Computed values

C₁₄H₁₁Cl₂N [P2₁, no. 4]
functional: r2SCAN+rVV10
mean atomic volume: 10.3 Å^3/atom

RhPtNiAl₃ [P3m1, no. 156], biaxial ε_∥ = -4.5%, (0001) plane
functional: r²SCAN
mean atomic volume: 12.6 Å^3/atom

Ge5C3 [I-42m]
functional: PBEsol
mean atomic volume: 14.2 Å^3/atom

MgGa₂ [Cmmm, no. 65]
functional: r²SCAN
mean atomic volume: 18.1 Å^3/atom
measured: MgGa2 (P63/mmc): volume 19.01 Å³/atom (diffraction)

Nb₃In [P4/mmm, no. 123]
functional: HSE06
mean atomic volume: 18.7 Å^3/atom
measured: Nb3In (Pm-3n): volume 18.64 Å³/atom (diffraction)

Sr2LuBiO6 [Fm-3m]
functional: SevenNet-l3i5+D3(BJ) (machine-learned potential)
mean atomic volume: 15.0 Å^3/atom

Y₂Pd₃ZnSi₄ [P4̄m2, no. 115], biaxial ε_∥ = -2%, (001) plane
functional: PET-OMAD-S (machine-learned potential)
mean atomic volume: 16.6 Å^3/atom

Tl3InBr6 [P42/m]
functional: r2SCAN+rVV10
mean atomic volume: 31.2 Å^3/atom

zinc-blende BeO
functional: Tersoff (force field)
mean atomic volume: 7.4 Å^3/atom
measured: BeO (P63mc): volume 6.90 Å³/atom (diffraction)

PdCaF₆ [R3̄, no. 148]
functional: PET-OMAD-S (machine-learned potential)
mean atomic volume: 14.8 Å^3/atom
measured: volume 14.18 Å³/atom (diffraction)

α-CdP₂
functional: r2SCAN+rVV10
mean atomic volume: 23.0 Å^3/atom
measured: volume 23.07 Å³/atom (diffraction)

C₆H₁₆O₁₄ [P1̄, no. 2], at p = 8 GPa
functional: r2SCAN+D3(BJ)
mean atomic volume: 6.1 Å^3/atom
measured: C6H16O14 (P-1) at ambient pressure: volume 7.50 Å³/atom (295 K, diffraction)

Sr₄In₃AuN₄ [I4mm, no. 107], biaxial ε_∥ = -1.5%, (001) plane
functional: PBEsol
mean atomic volume: 19.1 Å^3/atom

Au7Ge [Fm-3m]
functional: r2SCAN+rVV10
mean atomic volume: 17.3 Å^3/atom

Fe₂Si [P3̄m1, no. 164], biaxial ε_∥ = +0.5%, (0001) plane
functional: LDA
mean atomic volume: 10.2 Å^3/atom

MnNiPtZn [I4̄m2, no. 119]
functional: r²SCAN
mean atomic volume: 13.2 Å^3/atom

SnZnHf₂O₆ [R3, no. 146]
functional: rev-vdW-DF2
mean atomic volume: 15.5 Å^3/atom

Cd₃Zn₃S₂Te₄ [Cm, no. 8], biaxial ε_∥ = +1.5%, (001) plane
functional: r²SCAN
mean atomic volume: 29.1 Å^3/atom

Ta₇CrFe₈Sb₈ [F4̄3m, no. 216]
functional: r²SCAN
mean atomic volume: 17.2 Å^3/atom

MgInCl₃ [Pm3̄m, no. 221]
functional: SevenNet-0 (machine-learned potential)
mean atomic volume: 25.1 Å^3/atom

CuGaSi2 [Cmmm]
functional: r²SCAN
mean atomic volume: 17.2 Å^3/atom

POF [P2₁, no. 4], +1.2% [001] uniaxial strain
functional: r2SCAN+D3(BJ)
mean atomic volume: 15.6 Å^3/atom

Mo₃Se₄ [R3̄, no. 148]
functional: r²SCAN
mean atomic volume: 22.2 Å^3/atom
measured: volume 21.06 Å³/atom (diffraction)

tetragonal KN₃
functional: vdW-DF-cx
mean atomic volume: 16.5 Å^3/atom
measured: volume 16.62 Å³/atom (diffraction)